Formula; Space group; System; Theory; Volume [Å3/atom]; experimental value
tetragonal Tl2CdGeTe4; No. 121; -; r2SCAN+rVV10; 32; volume 31.08 Å³/atom (175 K, diffraction)
trigonal CaMg2As2; No. 164; -; r2SCAN+rVV10; 23; volume 23.26 Å³/atom (diffraction)
alpha-Ti; P63/mmc; at 3 GPa; PBEsol; 16; Ti (P63/mmc) at ambient pressure: volume 17.66 Å³/atom (diffraction)
CaTi2N3; Immm; -; r²SCAN; 12; -